* GaAl3N4 (#8): DD-RSH-CAM computed minimum direct band gap 5.595 eV [lab value: Al0.75Ga0.25N (alloy, wurtzite, P63mc): band gap = 5.25 eV (film, 300 K, deep-UV photoluminescence)]
* SrBa3Ti4O12 (Amm2): HSE computed minimum direct band gap 3.283 eV
* AgMg2GaO4 (#121), +3.38% shear strain between [001] and [100]: r²SCAN computed minimum direct band gap 1.856 eV
* ZnCd2S2Se (#44): vdW-DF2 computed minimum direct band gap 0.454 eV
* Pb3Zn2Se5 (#160), -1% biaxial strain in the (0001) plane: rVV10 computed minimum direct band gap 0.686 eV
* MgCu2HfTe4 (#121), -3% biaxial strain in the (001) plane: HSE computed minimum direct band gap 1.576 eV
* Ti2HgCl4 (C2/m), at 2 GPa: LDA (VWN) computed minimum direct band gap 0.233 eV
* Fr2NaScBr2Cl4 (#139), on the lattice of Fr2AgScBr2Cl4: r²SCAN+SOC computed minimum direct band gap 3.887 eV
* In4Al2AsSb5 (#156): TASK computed minimum direct band gap 0.294 eV
* K2BaTa2O7 (I4/mmm): DD-RSH-CAM computed minimum direct band gap 5.439 eV
* Ac2SeTeCl2 (#164): HSE computed minimum direct band gap 1.653 eV, isotropic shear modulus μ (Hill approximation) 8.36 GPa, polycrystalline Young's modulus (Hill) 23.77 GPa, elastic modulus C11 82.09 GPa, elastic modulus C12 78.76 GPa, elastic modulus C13 36.02 GPa
* Te2As2S (#166), at 4 GPa: ωB97X computed minimum direct band gap 4.861 eV